First-principles data

In2ZnGeN4 (Pm) | MACE-MPA-0 (machine-learned potential) | average volume per atom: 14 Å3/atom
rhombohedral Ti2Cr2C3 (R-3m, #166) | r²SCAN | average volume per atom: 10 Å3/atom
rhombohedral MgVN2 (R-3m, #166) | HSE | average volume per atom: 9 Å3/atom
trigonal MgZn2Te3 (P31m, #157) | r²SCAN | average volume per atom: 30 Å3/atom
orthorhombic MgZr3Au2NiAl2 (Amm2, #38) | r²SCAN+SOC | average volume per atom: 18 Å3/atom
orthorhombic BaPtAu4 (Cmmm, #65), at p = 1 GPa | r²SCAN | average volume per atom: 21 Å3/atom
FePd14Al (P4/mmm) | r²SCAN | average volume per atom: 15 Å3/atom
half-Heusler YPtSb | r²SCAN+D3 | average volume per atom: 23 Å3/atom [lab value: volume = 23.05 Å³/atom (diffraction)]